With r²SCAN+U, we obtain for Sr$_2$CoCmO$_6$ (P-1) a calculated bandgap energy of 0.58 eV.

Calculations on PdRhNi$_2$ (P4/mmm) with r2SCAN yield a d(log moment)/d(log volume) of 0.71 and a bulk modulus under hydrostatic loading of 212 GPa.

Calculations on Ba$_3$Cs$_2$O (Pmmn) with r2SCAN yield a 633 nm reflectivity contrast between light polarizations of 5 points, a ⟨ε$_2$^inter⟩ (λ = 800–2500 nm) of 10.8, an average 700–1350 nm optical absorption per particle volume for a small spherical nanoparticle in water of 29.8 μm² per μm³ and an average 400–700 nm optical absorption per particle volume for a small spherical nanoparticle in water of 45.4 μm² per μm³.

Calculations on Zn$_3$Hg$_2$Se$_4$Te (R3m) (under 8 GPa pressure) with PBEsol yield an average volume per atom of 23.2 Å^3/atom.

With r²SCAN with HSE06 band edges, we obtain for a Si vacancy in Al$_2$Ru$_3$Si$_3$ (P-1) (Wyck. 2i, x/a = 0.27, y/b = 0.03, z/c = 0.52) a (0/-1) thermodynamic transition level above the valence band edge of 0.00 eV, a (0/-1) thermodynamic transition level below the conduction band edge of 0.60 eV, a (-1/-2) thermodynamic transition level above the valence band edge of 0.01 eV, a (-1/-2) thermodynamic transition level below the conduction band edge of 0.59 eV, a (-2/-3) thermodynamic transition level above the valence band edge of 0.02 eV and a (-2/-3) thermodynamic transition level below the conduction band edge of 0.58 eV.

With r²SCANh, we obtain for LiGaS2 (Pna21) an average volume per atom of 20.0 Å^3/atom. As measured, it has a volume of 20.01 Å³/atom (diffraction).

Calculations on HfPr$_2$S$_5$ (Pnma) with r2SCAN yield an elastic stiffness constant C$_{11}$ of 109 GPa, an elastic stiffness constant C$_{12}$ of 75.6 GPa, an elastic stiffness constant C$_{13}$ of 38.6 GPa, an elastic stiffness constant C$_{22}$ of 168 GPa, an elastic stiffness constant C$_{23}$ of 71.6 GPa and an elastic stiffness constant C$_{33}$ of 136 GPa.

Calculations on amorphous Se$_{93}$Ge$_7$ with r²SCAN+rVV10 (remark: a learned potential made the glass; this method failed its lab check; its conductivities tend to be low) yield a thermal conductivity (Allen-Feldman, 100 K) of 0.123 W/m·K, a thermal conductivity (Allen-Feldman, 150 K) of 0.128 W/m·K, a thermal conductivity (Allen-Feldman, 200 K) of 0.131 W/m·K, a thermal conductivity (Allen-Feldman, 250 K) of 0.132 W/m·K, a thermal conductivity (Allen-Feldman, 400 K) of 0.134 W/m·K and a thermal conductivity (Allen-Feldman, 500 K) of 0.134 W/m·K.

Calculations on N substituting for O in tetragonal TaYBa$_2$O$_6$ (4e site, x = 0, y = 0, z = 0.26, in the growth limit that most favours the defect) with r²SCAN with HSE06 band edges yield a formation energy in the +2 charge state with the Fermi level at the valence band maximum of -1.28 eV, a formation energy in the 0 charge state with the Fermi level at the valence band maximum of 1.93 eV and a formation energy in the -1 charge state with the Fermi level at the valence band maximum of 3.92 eV.

Calculations on K2MgZn2Se4 (C2/m) (at 300 K) with r²SCAN+rVV10 yield a lattice contribution to the thermal conductivity of 0.86 W/m·K, an isotopically pure lattice thermal conductivity of 0.87 W/m·K, a lattice thermal conductivity of a polycrystal with 100 nm grains of 0.77 W/m·K, a lattice thermal diffusivity of 0.53 mm²/s, an isochoric heat capacity per unit volume of 1.62 MJ/(m³ K) and an anharmonic phonon line width in % of frequency (heat-capacity-weighted average) of 7.9.

With r²SCAN with spin–orbit coupling, we obtain for CuYBaSe$_3$ (Cmcm) (remark: The undoped crystal's own electrons and holes change the coefficient by 10 μV/K or more up to 10¹⁸ per cm³ at 900 K, and the second set's often at heavier doping and lower temperature too. Those values hang on the gap, and on giving electrons and holes the same relaxation time. r2SCAN usually makes a gap too narrow. HSE06 gives these bands a gap of 1.68 eV) a thermoelectric power of the undoped crystal parallel to the a axis at 600 K of -313 uV/K, a thermoelectric power of the undoped crystal parallel to the a axis at 900 K of -308 uV/K, a Seebeck coefficient along b at zero doping and T = 600 K of -362 uV/K and a Seebeck coefficient along b at zero doping and T = 900 K of -316 uV/K.

Calculations on HgGdFrS3 (Cmcm, #63) with r²SCAN+rVV10 yield a conduction-band effective mass along c of 0.28 m_e, an electron effective mass along the a axis of 0.32 m_e and a m$_e$* along b of 0.49 m_e.

With r2SCAN, we obtain for BiCu2F8Na (I422, No. 97) (300 K) a phonon frequency below which 50% of the heat is carried for a grain size of 100 nm of 47 cm^-1 and a phonon frequency below which 90% of the heat is carried for a grain size of 100 nm of 226 cm^-1.

With r2SCAN, we obtain for CuRhB (Fdd2) a mass density of 8.66 g/cm³, an energy above the convex hull of competing phases of 55 meV per atom, a cohesive energy of 5.41 eV per atom and a DOS at the Fermi level of 0.228 per eV per atom.

Calculations on LaOCl(001) deposited on Cu$_2$ZnGeSe$_4$(001) with r²SCAN+rVV10 yield an ideal work of separation (W$_{sep}$) of 0.41 J/m^2, a d$_{min}$ (film–substrate) of 2.63 Å and an interfacial dipole energy of -0.25 eV.

Calculations on Fm-3m Ag(100) on I4/mmm BaO2(001) with r²SCAN+rVV10 with HSE06 band edges (remark: this method failed a lab check: a barrier's change between two metals on one substrate) yield an electron Schottky barrier of 2.21 eV and a hole Schottky barrier of 1.65 eV.

With r²SCAN+rVV10, we obtain for Bi(0001) deposited on GaAs(110) (remark: this method failed a lab check: work of separation) an ideal work of separation (W$_{sep}$) of 0.42 J/m^2.

Calculations on BaB$_5$O$_7$N (P2$_1$) with r2SCAN yield an enthalpy of formation of -2.54 eV per atom.

With r²SCAN+rVV10, we obtain for GaLiRb$_2$Sb$_2$ (Ibam) a conduction-band effective mass along c of 0.48 m_e, an electron effective mass along the a axis of 0.54 m_e and a m$_e$* along b of 26 m_e.

With HSE06, we obtain for Ti$_3$MgLa$_2$Sr$_2$O$_{12}$ (P1) a calculated bandgap energy of 3.66 eV.

With HSE06 with spin–orbit coupling, we obtain for holes in W3MoTe6Se2 (P3m1) a thermopower S with 1e+19 carriers/cm³ at 600 K of 260 uV/K, a thermopower S with 1e+20 carriers/cm³ at 600 K of 123 uV/K and a thermopower S with 1e+21 carriers/cm³ at 600 K of 48 uV/K.

With r2SCAN, we obtain for Au$_4$Cu$_3$Ni (Pmmm) an occupation n_3d per Ni atom of 9.0, a nickel 3d band centre (filled states only, Fermi level at zero) of -0.96 eV, an occupation n_3d per Cu atom of 9.8, a copper 3d band centre (filled states only, Fermi level at zero) of -2.52 eV, an occupation n_5d per Au atom of 9.7 and a gold 5d band centre (filled states only, Fermi level at zero) of -4.78 eV.

With HSE06, we obtain for the In-on-Ge or In-on-Si substitutional defect at the interface of SiO$_2$ on (001) Si$_{0.75}$Ge$_{0.25}$ (incorporated dose: 1.66x10^14 at/cm2) (remark: energies inside the insulator are largely the cost of charging the slab; an idealized interface; this method failed its lab check) a relative energy (Si site in bulk-like Si$_{0.75}$Ge$_{0.25}$ vs. main interface site) of 0.12 eV, a solute energy measured from the principal interface site (substitutional for Si, third Si$_{0.75}$Ge$_{0.25}$ atomic plane) of -0.02 eV and a solute energy measured from the principal interface site (substitutional for Ge, third Si$_{0.75}$Ge$_{0.25}$ atomic plane) of 0.00 eV.

With r2SCAN, we obtain for CaLaNi2Pt6B2 (Cmmm) an occupation n_5d per La atom of 2.1, a lanthanum 5d band centre (filled states only, Fermi level at zero) of -3.92 eV, an occupation n_4f per La atom of 0.2, a lanthanum 4f band centre (filled states only, Fermi level at zero) of -3.03 eV, an occupation n_3d per Ni atom of 8.8 and a nickel 3d band centre (filled states only, Fermi level at zero) of -1.35 eV.

With r²SCAN+rVV10, we obtain for PbCsPS$_4$ (Pnma) a calculated volume deformation potential of the minimum direct band gap of 2.39 eV and a bulk modulus under hydrostatic loading of 19.5 GPa.

Calculations on Cu3MgFe2O8 (R-3m) with r²SCAN+U yield an enthalpy of formation of -1.34 eV per atom.

With r²SCAN+rVV10, we obtain for Zn2Sn2SbAs3 (C2) an average phonon frequency of 150 cm^-1, a first-moment Debye temperature of 288 K, a widest gap in the phonon density of states of 0 cm^-1, an E$_{ZPE}$ of 27.9 meV per atom and a specific heat at constant volume at 298 K of 0.265 J/(g K).

With r²SCAN+U, we obtain for VCaF$_5$ (C2/c) an elastic stiffness constant C$_{11}$ of 186 GPa, an elastic stiffness constant C$_{12}$ of 22.7 GPa, an elastic stiffness constant C$_{13}$ of 61.2 GPa, an elastic stiffness constant C$_{22}$ of 151 GPa, an elastic stiffness constant C$_{23}$ of 54.5 GPa and an elastic stiffness constant C$_{33}$ of 121 GPa.

Calculations on W8Pd (I4/mmm) with r2SCAN (remark: without LO-TO splitting) yield a highest phonon wavenumber at q = 0 (without LO–TO splitting) of 208 cm^-1.

Calculations on Cu6Zn5Ga (Cmmm) with r2SCAN yield a worst-axis ρ$_{0λ}$ of 8.83 ×10⁻¹⁶ Ω m².

Calculations on RhRuFeGe (F-43m) with r2SCAN yield a minimum optical phonon frequency ω$_{min}$ at the Γ point (imaginary modes negative) of 190.7 cm^-1.

Calculations on CrVO$_2$ (R-3m) with r²SCAN+SOC (remark: not the ground state) yield a total magnetic moment per atom of 1.26 Bohr magnetons per atom.